[r²SCAN] Li2YbGeO2S2 in No. 5: volume = 15.7 Å³/atom
[HSE06] BiB2O4F in P32: electronic permittivity = 3.50, refractive index = 1.87, birefringence = 0.032, reflectance below the gap = 0.092, electronic polarisability = 9.16 Å³ per formula unit
[r²SCAN] NbMoMn4 in F-43m: unscreened plasma energy of free electrons = 1.70 eV, lowest plasmon = 9.44 eV, sunlight absorbed by an opaque piece = 40 %, daylight through a 10 nm film = 16 %, mean interband ε2 from 800 to 2500 nm = 47
[r²SCAN] lanthanum nickel iridium germanide LaNiIrGe2 in No. 119: states at Fermi level with spin-orbit coupling = 0.42 per eV per atom
[HSE06] Zr4C3P in No. 166: lowest optical phonon at the zone centre (negative if imaginary) = 119.2 cm⁻¹
[HSE06 on a learned potential's paths] delafossite CuGaO2, Cu diffusion via vacancies, ion charge: 1, path: the easiest: migration barrier = 0.90 eV
[r²SCAN] strontium nickel gallium silicide Sr2NiGa5Si in No. 38: volume = 20.1 Å³/atom
[r²SCAN] lithium manganese nitride Li7MnN4 in No. 137: volume = 8.9 Å³/atom; vs experiment: Li7MnN4 (P-43n): volume 9.10 Å³/atom (293 K, diffraction)
[r²SCAN] magnesium zinc selenide MgZnSe2 in No. 156, P replacing Se (PSe) (next to 1 Mg and 3 Zn), 1-in-18 replacement (remark: doubtful): net spin moment of the cell = 0.312 μB, largest spin moment on one atom = 0.056 μB
[BEEF-vdW] Sr5Se3STe in Cm: volume = 32.6 Å³/atom
[r2SCAN+rVV10 with HSE06 band edges] RbSmS2(0001)/ZrGeTe4(010) interface (remark: 4f levels left out): valence offset (film less substrate) = 0.33 eV, conduction offset (film less substrate) = 2.79 eV
[r²SCAN] lanthanum iron silicide LaFe2Si2 in No. 139: energy of formation = -0.48 eV/atom
[r2SCAN+U] FeSbO4 in No. 65, for T = 600 K: median free path (heat carriers) = 22 nm, median speed (heat carriers) = 3.9 km/s, median lifetime (heat carriers) = 5.2 ps
[r²SCAN] La2AgZn3In4 intermetallic in No. 115: nearest neighbours (Zn–In) = 2.58 Å, nearest neighbours (Ag–In) = 2.72 Å, nearest neighbours (La–Zn) = 3.46 Å
[r²SCAN] Mg3IrCu intermetallic in No. 63: elastic constant (C11) = 172 GPa, elastic constant (C12) = 65.1 GPa, elastic constant (C13) = 22.3 GPa, elastic constant (C22) = 73.1 GPa, elastic constant (C23) = 64.5 GPa, elastic constant (C33) = 173 GPa
[r²SCAN] Heusler YCu2In in Fm-3m: elastic constant (C11) = 140 GPa, elastic constant (C12) = 71.4 GPa, elastic constant (C44) = 48.1 GPa